Cs2W(O2)4 in P21/c, (010) surface
functional: r2SCAN+rVV10
remark: about 0.6 eV less on a face of like energy
semilocal electron affinity χ = E<sub>vac</sub> − E<sub>C</sub>: 2.54 eV
surface semi-local DFT ionization potential (IP): 5.42 eV

anatase titanium dioxide (101) surface in I4<sub>1</sub>/amd
functional: r2SCAN+rVV10
semilocal electron affinity χ = E<sub>vac</sub> − E<sub>C</sub>: 5.09 eV
surface semi-local DFT ionization potential (IP): 7.60 eV
experimental value: surface ionisation energy = 8.07 eV ((101) face, photoelectron spectroscopy); TiO2 (anatase, I41/amd): surface electron affinity = 4.1 eV (conduction band minimum relative to vacuum)

Cd<sub>2</sub>HgSSe<sub>2</sub> (110) surface in Cmc2<sub>1</sub>
functional: r2SCAN+rVV10
semilocal electron affinity χ = E<sub>vac</sub> − E<sub>C</sub>: 5.17 eV
surface semi-local DFT ionization potential (IP): 5.82 eV

PSbSnZn (110) surface in Cc
functional: r2SCAN+rVV10
remark: from the mean of two faces 0.4 eV apart; about 0.4 eV more on a face of like energy; a learned potential puts a cut that couldn't be used 0.05 J/m² lower
semilocal electron affinity χ = E<sub>vac</sub> − E<sub>C</sub>: 3.83 eV
surface semi-local DFT ionization potential (IP): 4.42 eV

Al<sub>2</sub>GeTe (110) surface in I-42d
functional: r2SCAN+rVV10
semilocal electron affinity χ = E<sub>vac</sub> − E<sub>C</sub>: 3.79 eV
surface semi-local DFT ionization potential (IP): 5.05 eV

O<sub>4</sub>PbZr (100) surface in Cmmm
functional: r2SCAN+rVV10
semilocal electron affinity χ = E<sub>vac</sub> − E<sub>C</sub>: 6.16 eV
surface semi-local DFT ionization potential (IP): 7.62 eV

O<sub>9</sub>ScV<sub>3</sub> (10-1) surface in C2/c
functional: r2SCAN+rVV10
remark: a learned potential puts a cut that couldn't be used 0.11 J/m² lower
semilocal electron affinity χ = E<sub>vac</sub> − E<sub>C</sub>: 6.50 eV
surface semi-local DFT ionization potential (IP): 9.47 eV